First-principles data

Na3Ru3Mo5O24 (space group P1) | r2SCAN+U | density ρ: 4.76 g cm⁻³
SnS2 (space group Fd-3m) | GGA-PBEsol | polycrystalline shear modulus in the Voigt-Reuss-Hill approximation: 27.13 GPa | Young's modulus (Voigt–Reuss–Hill average): 66.75 GPa | C11: 66.34 GPa | C12: 28.71 GPa | C44: 34.67 GPa
C9H12N2O4 (space group P21) | r2SCAN+rVV10 | 2p orbital population per C atom (occupied states): 2.8 | centroid of the occupied C 2p PDOS (E_VBM = 0): -4.24 eV | 1s orbital population per H atom (occupied states): 0.6 | centroid of the occupied H 1s PDOS (E_VBM = 0): -5.43 eV | 2p orbital population per O atom (occupied states): 4.6 | centroid of the occupied O 2p PDOS (E_VBM = 0): -3.23 eV
Cs4Au6S5 (space group P31m), at 300 K | r2SCAN+rVV10 | Λ_median of heat-carrying phonons: 10 nm | median velocity of the phonons responsible for heat conduction: 1.1 km s⁻¹ | κ-weighted median phonon relaxation time: 8.8 ps
BaGa2Al4 (space group Cmmm) | PET-OMAD-S (machine-learned potential) | frequency of the lowest Γ-point optical mode (negative values denote imaginary frequencies): 32.79 1/cm
ZrS2 (space group P63mc) | r2SCAN+rVV10 and r2SCAN | Fröhlich coupling constant α for electrons: 1.88 | polaron binding energy E_pol (electron): 72 meV | electron-polaron mass m_pol: 1.4 m0 | αh: 1.75 | hole-polaron binding energy Eb: 71 meV | polaron mass for holes: 1.4 m0
CaMgNiGe2 (space group I-4m2) | r²SCAN | elastic constant C11: 127 GPa | elastic constant C12: 43.6 GPa | elastic constant C13: 47.3 GPa | elastic constant C33: 161 GPa | elastic constant C44: 50.7 GPa | elastic constant C66: 42.0 GPa
amorphous Mo44B26Zn18Al12 | r²SCAN (remark: a learned potential made the glass; this method failed its lab check) | total thermal conductivity at 300 K: 4.56 W/(m K) | electronic thermal conductivity at 300 K: 3.93 W/(m K) | lattice component of the thermal conductivity at 300 K: 0.62 W/(m K)
MgTi2Pt2CuZn2 (space group P-4m2) | r²SCAN | electric field gradient (EFG) Vzz at zinc nuclei: -0.39 ×10²¹ V/m² | magnitude of CQ(Zn): 1.14 MHz | highest-frequency Zn NQR line: 0.343 MHz
Y2Ni2Ga (space group Immm) | r²SCAN | shear modulus G: 36.2 GPa | Young's modulus (Y): 96.7 GPa | ν: 0.34 | density ρ: 6.60 g cm⁻³ | inverse volume compressibility: 98.2 GPa | universal anisotropic index: 0.68
RbSrSbCl6 (space group P312) | r2SCAN+rVV10 | effective mass of holes in the a–b plane: 14 m0 | mh* along c: 5.1 m0
HfCu9In2 (space group R-3m) | r²SCAN | formation enthalpy: -0.06 eV/atom
Pb3Zn4S7 (space group Cm) | HSE | average S-site bond length (first coordination sphere): 2.420 Å
2D heterostructure WSi2N4/tungsten sulfoselenide | r2SCAN+rVV10 | adhesion energy: 19.63 meV/Å^2 | interlayer distance: 3.319 Å | interface dipole potential step: -0.124 eV
(11-20) TaW2MoP4 surface (space group P-6m2), 6.5 Å film | HSE (remark: doubtful: it includes the strain energy of another functional's geometry) | γ_surf: 2.71 J m-2
Na2In2GeS6 (space group Cc) | r2SCAN+rVV10 | mean atomic volume: 25.0 Å^3/atom [observed: volume = 25.07 Å³/atom (293 K, diffraction)]